Q: What does DFT (r2SCAN) give for Ni$_{2}$RhPt$_{3}$ (space group P4/mmm)?
A: The second-order elastic constant C$_{11}$ is 412 GPa, the second-order elastic constant C$_{12}$ is 142 GPa, the second-order elastic constant C$_{13}$ is 190 GPa, the second-order elastic constant C$_{33}$ is 316 GPa, the second-order elastic constant C$_{44}$ is 140 GPa and the second-order elastic constant C$_{66}$ is 85.5 GPa.

Q: What does r²SCAN+rVV10 give for Al$_{2}$Se$_{3}$ (space group Cc)?
A: The V/N is 24.8 Å3/atom.
When Al2Se3 (Cc) is measured, the volume is 24.63 Å³/atom (diffraction).

Q: What does PBEsol+DMFT give for a niobium atom occupying a zirconium lattice site (Nb$_{Zr}$) (next to 6 Hf and 6 Zr) in HfZr$_{2}$ (space group P-62m) (1/24 substitution)?
A: The largest lasting magnetic moment of any d shell in the paramagnetic regime is 0.184 μB and the largest unscreened (instantaneous) d-shell local moment is 1.799 μB.

Task: estimate the PET-OMat-S (machine-learned potential) result for Co$_{3}$GeSi (space group Cmcm).
Answer: V/N 12.0 Å3/atom

Q: What does r²SCAN+rVV10 give for AgMn$_{2}$InSe$_{4}$ (space group I-42m)?
A: The occupation n_5p per In atom is 1.6, the occupation n_4p per Se atom is 4.9 and the occupied Se 4p band center relative to the valence band maximum is -2.56 eV.

Q: What does r²SCAN with HSE06 band edges give for Fe on Ca's site in cotunnite-type CaH2 (space group Pnma) (remark: further charges may be stable)?
A: The (4+/2+) defect level above the top of the valence band is 0.88 eV, the (4+/2+) defect level below the bottom of the conduction band is 3.18 eV, the (2+/1+) defect level above the top of the valence band is 1.81 eV, the (2+/1+) defect level below the bottom of the conduction band is 2.24 eV, the (1+/0) defect level above the top of the valence band is 1.99 eV and the (1+/0) defect level below the bottom of the conduction band is 2.06 eV.

Task: estimate the r²SCAN+rVV10 result for C$_{16}$H$_{14}$N$_{4}$O$_{3}$S (space group P-1).
Answer: occupation n_2p per N atom 3.1, occupied N 2p band center relative to the valence band maximum -5.58 eV, occupation n_3p per S atom 3.9 and occupied S 3p band center relative to the valence band maximum -3.62 eV

Q: What does DFT (r2SCAN) give for CuSeO$_{4}$ (space group P2$_{1}$/m) (T = 600 K)?
A: The κ$_{ph}$ ∥ a is 2.4 W/(m K), the κ$_{L}$,b is 1.6 W/(m K) and the c-axis lattice thermal conductivity is 1.3 W/(m K).

Task: estimate the DFT (r2SCAN) result for Rb$_{8}$Ga$_{5}$H$_{15}$ (space group Fd-3).
Answer: second-order elastic constant C$_{11}$ 23.4 GPa, second-order elastic constant C$_{12}$ 7.7 GPa and second-order elastic constant C$_{44}$ 10.1 GPa

Q: What does an optimally tuned hybrid (PBE-based) give for As$_{4}$S$_{5}$ (space group P2$_{1}$/m)?
A: The tuned amount of Fock exchange in the short range is 24.9 % and the spread Ω of the Wannier function used in the optimal tuning is 2.10 Å².

Q: What does DFT (r2SCAN) give for Dy$_{3}$Os (space group Pnma)?
A: The average Bader charge of Dy is 0.95 e and the average Bader charge of Os is -2.84 e.

Q: What does hybrid DFT (HSE06) give for Bi2Mn4O9 (space group C2/c)?
A: The calculated E$_{gap}$ is 2.00 eV.

Task: estimate the DFT (r2SCAN) result for B$_{4}$TeO$_{8}$ (space group C2/c) (T = 600 K).
Answer: κ$_{ph}$ 5.1 W/(m K), κ$_{L}$ (isotopically pure) 5.1 W/(m K), κ$_{L}$ at 100 nm grain size 4.2 W/(m K), lattice thermal diffusivity α$_{L}$ 1.3 mm²/s, heat capacity at constant volume (C$_{v}$) 3.85 MJ/(m³ K) and heat-capacity-weighted anharmonic linewidth (% of frequency) 2.4

Task: estimate the DFT (r2SCAN) result for CaPdPtAl5 (space group Imm2).
Answer: plasma frequency 5.06 eV, square root of the mean-square Fermi velocity 8.05 ×10⁵ m/s, λ × ρ$_{0}$ 16.3 ×10⁻¹⁶ Ω m², smallest intraband plasma frequency 4.76 eV, max. plasma freq. 5.58 eV and resistivity scaling figure of merit ρλ for the best axis 13.6 ×10⁻¹⁶ Ω m²

Task: estimate the DFT (r2SCAN) result for HfTiNi$_{4}$Al$_{2}$ (space group P-6m2).
Answer: compression modulus 170 GPa

Q: What does hybrid DFT (HSE06) give for a carbon atom occupying an oxygen lattice site (C$_{O}$) in Ba$_{4}$Ti$_{3}$O$_{10}$ (space group Fmm2) (8d: 0.24, 0, 0.27) (remark: further charges may be stable)?
A: The (4+/0) defect level above the top of the valence band is 2.69 eV, the (4+/0) defect level below the bottom of the conduction band is 1.15 eV, the (0/2-) defect level above the top of the valence band is 2.77 eV and the (0/2-) defect level below the bottom of the conduction band is 1.07 eV.

Q: What does DFT (r2SCAN) give for In$_{4}$PAsSb$_{2}$ (space group Amm2)?
A: The lowest optical-branch frequency at the BZ center (negative for an imaginary mode) is 37.08 1/cm.

Task: estimate the DFT (r2SCAN) result for Sc4GaSiO (space group Cmcm).
Answer: EFG V$_{zz}$ (Ga) -2.62 ×10²¹ V/m², EFG asymmetry parameter η at the Ga site 0.01, absolute value of eQV_zz/h at the gallium nucleus 10.8 MHz, Ga NQR frequency ν$_{NQR}$ (highest line) 5.42 MHz, EFG V$_{zz}$ (Si) -1.52 ×10²¹ V/m² and EFG asymmetry parameter η at the Si site 0.04

Q: What does DFT-PBEsol give for LaSb (space group P6$_{3}$/mmc)?
A: The V/N is 34.8 Å3/atom.
As measured, LaSb (Fm-3m) has a volume of 34.35 Å³/atom (diffraction).

Q: What does DFT (r2SCAN) give for Ca$_{2}$Rh$_{3}$Si$_{5}$ (space group C2/c)?
A: The occupation n_4d per Rh atom is 8.5, the centre of gravity of the occupied Rh 4d states with respect to the Fermi energy is -3.36 eV, the occupation n_3p per Si atom is 2.9 and the centre of gravity of the occupied Si 3p states with respect to the Fermi energy is -3.84 eV.

Task: estimate the G₀W₀@HSE06 with spin-orbit coupling result for Rb$_{2}$SiAs$_{2}$ (space group Ibam).
Answer: E$_{inv}$ (G0W0, negative for inverted bands) 3.06 eV and G0W0 class margin 3.06 eV

Task: estimate the DFT (r2SCAN) result for the (010) CrB-type NbB surface.
Answer: electron work function 3.92 eV
When NbB (Cmcm) is measured, the work function is 3.61 eV (298 K).

Q: What does DFT (LDA) give for a germanium atom occupying an indium lattice site (Ge$_{In}$) in Au$_{2}$InAl$_{3}$ (space group P-4m2) (1/4 substitution)?
A: The average DOS within approximately ±0.4 eV of the Fermi level is 0.291 states/eV per atom.

Task: estimate the DFT (r2SCAN) result for Mo$_{2}$S$_{3}$ (space group P2$_{1}$/m).
Answer: second-order elastic constant C$_{44}$ 67.3 GPa, second-order elastic constant C$_{55}$ 73.6 GPa, second-order elastic constant C$_{66}$ 67.1 GPa, second-order elastic constant C$_{15}$ 9.4 GPa, second-order elastic constant C$_{25}$ 14.5 GPa and second-order elastic constant C$_{35}$ 18.1 GPa

Task: estimate the hybrid DFT (HSE06) result for a neutral vacancy on the zirconium sublattice (V$_{Zr}$) in ZrPd$_{2}$Si$_{2}$ (space group I4/mmm) (relative to the pure elements, supercell of 25 atoms) (remark: doubtful: it includes the strain energy of another functional's geometry).
Answer: formation energy 4.01 eV

Q: What does r²SCAN+D3(BJ) give for PdNS$_{2}$F$_{6}$ (space group Cmmm)?
A: The V/N is 14.3 Å3/atom.

Task: estimate the r²SCAN+U result for Cs$_{2}$NpF$_{8}$ (space group I4/mmm).
Answer: μ_0M_s 0.042 T

Task: estimate the hybrid DFT (HSE06) result for CaZr(BO$_{3}$)$_{2}$ (space group R-3).
Answer: BTE-calculated a-axis lattice thermal conductivity κ$_{L}$ at T = 300 K at the HSE06 level 7.72 W/(m K), phononic thermal conductivity κ$_{ph}$ parallel to the crystallographic b axis at 300 K from the BTE at the HSE06 level 7.72 W/(m K), phonon thermal conductivity along c at 300 K from Boltzmann transport calculations with the HSE06 hybrid functional 4.84 W/(m K), phonon mean-free-path at a normalised accumulated thermal conductivity of 0.5 at 300 K (Peierls–Boltzmann equation, HSE06) 22.9 nm, HSE06-BTE average κ$_{lat}$ at 300 K with no isotope scattering 6.92 W/(m K) and 4-phonon scattering normalised by total scattering for heat-transporting modes at 300 K (phonon Boltzmann equation, HSE06 hybrid DFT) 5.3 %

Q: What does DFT (r2SCAN) give for SrRhC$_{2}$ (space group P4$_{1}$)?
A: The optical reflectivity R at 450 nm is 37 %, the optical reflectivity R at 550 nm is 35 %, the optical reflectivity R at 633 nm is 32 % and the optical reflectivity R at 650 nm is 32 %.

Q: What does mBEEF give for TaHf$_{7}$N$_{4}$ (space group P3m1) (+0.8% isotropic strain within the (0001) plane)?
A: The average DOS within approximately ±0.4 eV of the Fermi level is 0.540 states/eV per atom.

Q: What does r²SCAN+rVV10 give for C15H14BrCuN3O2 (space group P-1)?
A: The shortest Cu–Br bond length is 2.40 angstrom.

Q: What does DFT (r2SCAN) give for Sr$_{2}$SnO(PO$_{4}$)$_{2}$ (space group C2/c) (T = 600 K)?
A: The κ$_{ph}$ is 1.2 W/(m K), the κ$_{L}$ (isotopically pure) is 1.2 W/(m K), the κ$_{L}$ at 100 nm grain size is 1.2 W/(m K), the lattice thermal diffusivity α$_{L}$ is 0.42 mm²/s, the heat capacity at constant volume (C$_{v}$) is 2.88 MJ/(m³ K) and the heat-capacity-weighted anharmonic linewidth (% of frequency) is 6.5.